- Zn₃BiClI₂ in Pm, No. 6: DFT-PBEsol (remark: without LO-TO splitting) highest zone-center phonon frequency 215 cm⁻¹
- BaLaCuTe₂S in Cmcm, No. 63: r²SCAN+rVV10 (remark: has imaginary modes; without LO-TO splitting) highest zone-center phonon frequency 286 cm⁻¹
- hexagonal GaTe: r²SCAN+rVV10 (remark: without LO-TO splitting) highest zone-center phonon frequency 288 cm⁻¹ [measured: GaTe (P63/mmc): highest zone-centre phonon 287.3 cm⁻¹ (film, 9 nm, Raman)]
- Na4GaI5 in C2/m: PET-OMat-S (machine-learned potential) (remark: without LO-TO splitting) highest zone-center phonon frequency 139 cm⁻¹